First-principles data

Formula; Symmetry; Case; Theory; Remark; Result; lab value
RhGa on β-Ga2O3(010); -; -; r²SCAN; -; γ_int 1.55 J m⁻²; -
Au7Ag4Pt; No. 2; -; r²SCAN; -; D(E_F) 0.24 per eV per atom; -
Ag6YLa2; No. 191; -; r²SCAN; -; "lightness (L*) 83; a* value 0.00; b* (CIELAB color) 12; C* 12"; -
FeNi4Pt4; I4/mmm; -; r²SCAN; -; incompressibility 234 GPa; -
germanium; -; small electron polaron; r²SCAN; no self-trapped carrier was found; self-trapping energy 0.00 eV; -
SrCu2SiS4; P-42c; -; PET-OMat-S (machine-learned potential); -; volume 21.5 Å^3/atom; -
CaMo gate on a-HfSiO4; -; -; r²SCAN with HSE06 band edges; "a learned potential made the glass; doubtful"; hole injection barrier 4.941 eV; -
chromium disilicide; No. 70; +3% biaxial strain in the (001) plane; PET-OMat-S (machine-learned potential); without LO-TO splitting; highest Γ-point phonon frequency 493 cm^-1; unstrained CrSi2 (P6422): highest zone-centre phonon = 456 cm⁻¹ (single crystal, 295 K, circularly polarised Raman)
Sc2Au2Ga; P4/mbm; -; r²SCAN; -; "imaginary dielectric function ε_2 (interband only) at 3 eV 13; imaginary dielectric function ε_2 (interband only) at 5 eV 5.3"; -
AlB2-type MnB2; P6/mmm; -; r²SCAN; not the ground state; "transverse elastic wave velocity in the polycrystal 4.488 km/s; θ_D from elastic constants 739.5 K"; Debye temperature = 630 K (calorimetric, low-temperature heat capacity)
HgCaO2; No. 166; at 300 K; r²SCAN; -; "50% thermal conductivity accumulation frequency at 100 nm grain size 83 cm^-1; 90% thermal conductivity accumulation frequency at 100 nm grain size 212 cm^-1"; -
C13H20N2O5; No. 15; -; r²SCAN+rVV10; -; m*_h (2° off [101]) 18 mₑ; -